First-principles data

hexagonal SrP [P-62m, no. 189] by HSE -> calculated minimum vertical gap between the valence and conduction bands 1.86 eV
CoMnF8 [C2/m] by r²SCAN+U -> atomic volume 12 A^3/atom
MnNiAl2 [P4/mmm] by GGA-PBEsol -> electrical resistivity due to phonon scattering at room temperature along the least resistive direction 6.56 μΩ·cm, average phonon-limited current spin polarization 51 %, magnitude of the mean phonon-limited current spin polarization 51 %, max. current spin polarization P_max over all directions (e–ph scattering only) 62 %
orthorhombic K4AgGaS4 [I222, no. 23], temperature: 200 by Boltzmann equation in PET-MAD, on a structure that the potential relaxed and DFT didn't -> relative coherence contribution to the lattice thermal conductivity at 200 K (BTE, machine-learned potential) 26 %, four-phonon scattering fraction for heat-carrying phonons at 200 K (BTE, MLIP) 12 %, phonon mean-free-path at a normalised accumulated thermal conductivity of 0.5 at 200 K (Peierls–Boltzmann equation, ML interatomic potential) 11.8 nm
pyrochlore Lu2V2O7 [Fd-3m] by r²SCAN+U -> largest local moment 0.84 μB, net magnetization 0.19 T, energy advantage of parallel spin alignment over the best alternative arrangement 7.8 meV per magnetic atom; vs experiment: ordered moment 0.97 μB (powder, for V, 5 K, SQUID saturation moment per V), net moment 0.176 μB/atom (at 5 K, by magnetisation measurements, on a polycrystal)
tetragonal NH4AgCl4 [P-4, no. 81] by vdW-DF-cx -> ρ_calc 2.38 g/cm³
MnP-type nickel monosilicide [Pnma, no. 62] by GGA-PBE -> atomic volume 12 A^3/atom; vs experiment: volume 12.10 Å³/atom (diffraction)
zinc-blende GaP [F-43m], -0.5% biaxial strain in the (001) plane by GW (G0W0 from PBEsol) -> calculated band gap Eg 2.0 eV; vs experiment: unstrained GaP (cubic, F-43m): band gap 2.26 eV (300 K)
orthorhombic CaBiO2Br [Cmcm, no. 63] by an optimally tuned hybrid (PBE-based) -> tuned fraction of short-range exact exchange 43.6 %, spread of the Wannier function used for tuning 2.03 Å²
orthorhombic scandium orthoniobate (ScNbO4) [Pmn21, no. 31], (1 0 0) surface plane, 5.1-Å-thick slab by GGA-PBE -> VBM depth below vacuum 6.6 eV
rhombohedral W4Mo [R-3m, no. 166] by GGA-PBEsol -> a-axis length 4.454 Å, c 13.63 Å, ρ_calc 17.68 g/cm³, average nearest-neighbor distance ⟨dNN⟩ 2.726 Å
tetragonal NaPt2In [I4/mmm, no. 139] by r²SCAN -> ρ_calc 13.01 g/cm³, energy relative to competing phases 103 meV per atom, cohesive energy 4.13 eV atom⁻¹, total density of states (TDOS) at EF 0.27 per eV per atom